Simulation summary

crystal & symmetry & theory & remark & result & measured \\
\hline
CaZrMn4Si4 & P4/mmm & r2SCAN & - & maximum local magnetic moment 2.38 μB; μ$_{0M}$ 0.00 T; absolute spin polarisation at the Fermi level 0.00 %; E(lowest non-FM order) − E(FM) -20 meV per magnetic atom & - \\
bismuth palladium hafnium selenide Bi$_2$PdHfSe$_6$ & P$\bar{3}$m1 & r²SCAN+rVV10 & - & maximum local magnetic moment 0.63 μB; μ$_{0M}$ 0.00 T; E(lowest non-FM order) − E(FM) -22 meV per magnetic atom & - \\
Ba3V2O3S4 & P63 & r²SCAN+rVV10 & the magnetic order is undecided & maximum local magnetic moment 1.74 μB; μ$_{0M}$ 0.09 T; E(lowest non-FM order) − E(FM) 0.0 meV per magnetic atom & - \\
yttrium uranium oxide YU$_2$O$_6$ & Immm & r2SCAN & the magnetic order is undecided & maximum local magnetic moment 1.34 μB; μ$_{0M}$ 0.30 T & - \\
iron(III) phosphate (FePO$_4$) & P$\bar{4}$2c & r²SCAN+U & - & maximum local magnetic moment 3.86 μB; μ$_{0M}$ 0.00 T; E(lowest non-FM order) − E(FM) -21 meV per magnetic atom & FePO4 (Pnma): ordered moment 4.15 μB (for Fe, at 2 K, by neutron diffraction, on a powder) \\
Ni6FeO7 & Amm2 & r²SCAN+U & - & maximum local magnetic moment 3.35 μB; μ$_{0M}$ 0.00 T; E(lowest non-FM order) − E(FM) -100.6 meV per magnetic atom & - \\
yttrium chromium niobium oxide YCrNbO$_6$ & P2/c & r²SCAN+U & the magnetic order is undecided & maximum local magnetic moment 2.43 μB; μ$_{0M}$ 0.23 T; E(lowest non-FM order) − E(FM) 0.0 meV per magnetic atom & - \\
lithium cobalt telluride LiCoTe & F$\bar{4}$3m & r2SCAN & - & maximum local magnetic moment 1.91 μB; μ$_{0M}$ 0.39 T; absolute spin polarisation at the Fermi level 100 %; E(lowest non-FM order) − E(FM) 7 meV per magnetic atom & - \\